Computed values

At the r2SCAN+rVV10 level, C22H20Mn2N4O12P2 (P-1) shows a field gradient Vzz (Mn) of -0.47 ×10²¹ V/m², a field gradient's asymmetry (Mn) of 0.77, a quadrupole coupling size (Mn) of 3.79 MHz, a highest NQR line (Mn) of 1.04 MHz, a field gradient Vzz (P) of -3.45 ×10²¹ V/m² and a field gradient's asymmetry (P) of 0.71.
According to r2SCAN, Hf3 Nb1 Pd2 (No. 123) has an electrons per atom (filled shells, Hf 5d) of 2.9, a band centre from the Fermi level (filled shells, Hf 5d) of -2.21 eV, an electrons per atom (filled shells, Nb 4d) of 4.4, a band centre from the Fermi level (filled shells, Nb 4d) of -1.48 eV, an electrons per atom (filled shells, Pd 4d) of 9.2 and a band centre from the Fermi level (filled shells, Pd 4d) of -4.05 eV.
At the r2SCAN level, neodymium pyrosilicate (No. 14) shows an elastic constant (C44) of 52.8 GPa, an elastic constant (C55) of 41.5 GPa, an elastic constant (C66) of 31.0 GPa, an elastic constant (C15) of 10.5 GPa, an elastic constant (C25) of 15.9 GPa and an elastic constant (C35) of 27.4 GPa.
At the r2SCAN, by a search for non-collinear orders level, Ca2ZnIrO6 (P21/c) shows a net moment with spins free to turn of 0.00 μB per formula unit.
At the r2SCAN+rVV10 level, As1 La5 S4 (No. 139) shows a bulk modulus of 84 GPa.
According to rMS-RPBEl, wurtzite gallium(III) phosphide ((11-20) biaxial strain, ε = +3%) (remark: doubtful: the cell may not be fully relaxed) has a volume of 21.7 Å³/atom. As measured, unstrained GaP (F-43m) has a volume of 20.24 Å³/atom (diffraction).
At the r2SCAN level, Co3 Ti2 V1 (No. 164) shows an absorption of a small sphere in water (400 to 700 nm) of 7.1 μm²/μm³ and an absorption of a small sphere in water (700 to 1350 nm) of 5.2 μm²/μm³.
According to revTPSS, Cl1 O3 Pb1 V1 (No. 62) has a computed band gap of 2.12 eV. In experiments on it, the band gap is 2.25 eV (powder, diffuse reflectance).
At the GFN1-xTB (tight binding) level, Ag1 Cl6 Cu1 (No. 148) shows a volume of 26.0 Å³/atom.
At the r2SCAN level, Pt2InS3 (P-3m1) shows an energy of formation of -0.53 eV/atom.
At the r2SCAN+rVV10 level, a tetragonal HgCdTe2(001) [zincblende (100)]/cubic SrSe(100) junction shows a work of separation of 0.50 J/m², a shortest distance across of 3.02 Å and an interface dipole of 0.78 eV.
At the r2SCAN with HSE06 band edges level, silicon on the beryllium site in As4 Be2 Si1 Sn1 (No. 82) (2a site (0, 0, 0), most favorable growth conditions for the defect) (remark: further charges may be stable) shows a formation energy with Fermi level at valence band top (charge +2) of -0.11 eV, a formation energy with Fermi level at valence band top (charge +1) of 1.08 eV and a formation energy with Fermi level at valence band top (charge 0) of 2.37 eV.
According to r2SCAN, La2 Ni1 Si1 (No. 11) has a volume of 24.1 Å³/atom.
At the r2SCAN level, Au2 Mn1 Pd8 (No. 12) shows a plasma frequency of 4.63 eV, a rms Fermi velocity of 4.14 ×10⁵ m/s, a resistivity times mean free path of 12.7 ×10⁻¹⁶ Ω m², a lowest plasma frequency of 4.39 eV, a highest plasma frequency of 4.97 eV and a resistivity times mean free path along best axis of 11.8 ×10⁻¹⁶ Ω m².
At the r2SCAN shifted to the HSE06 gap level, Ba2Cu2TeSF2 (P4mm) shows a computed onset above band gap of 0.38 eV, an onset of direct absorption at 10 per μm of 3.27 eV, a direct absorption at 589 nm of 0.00 per μm and an efficiency of an ideal solar cell 0.5 μm thick by direct absorption of 9.4 %.
At the r2SCAN level, Ba1 Ge3 Sr1 (No. 63) shows a resistivity times mean free path along worst axis of 44.8 ×10⁻¹⁶ Ω m².
At the PET-MAD-S 1.6 (machine-learned potential) level, Ag2 O4 Si1 Zn1 (No. 7) shows a lowest optical phonon at the zone centre (negative if imaginary) of 43.87 cm⁻¹.
According to r2SCAN, the Au1 Cs1 Se3 (001) surface (No. 15) (thickness t = 10.6 Å) has a surface energy of 0.12 J/m2.
At the a dielectric-dependent hybrid+SOC level, Sr0.5Pb0.5TiO3/CaZr0.5Ti0.5O3 on a (001) K0.5Na0.5TaO3 substrate shows a hole barrier from the first layer into the second of 1.265 eV, a computed first layer's gap of 2.579 eV and a computed second layer's gap of 4.818 eV.
According to r2SCAN, Cu1 Mg1 Rh2 Y4 (No. 123) has an interband ε2 (3 eV) of 9.4 and an interband ε2 (5 eV) of 9.0.
According to TM, LaNi2Si2 (I4/mmm) has a volume of 15.9 Å³/atom.
According to r2SCAN, Dy3NSe3 (Pnma) (remark: 4f levels left out) has an energy above hull of 12 meV/atom and a density of 7.58 g/cm³.
At the r2SCAN level, the VPt/c-BN(001) metal-semiconductor junction shows an interface energy of 3.17 J/m².
At the r2SCAN level, Cu3 Ni2 Pd1 (No. 166) shows a magnetisation of 0.19 T and a spin polarisation at Fermi level of -55 %.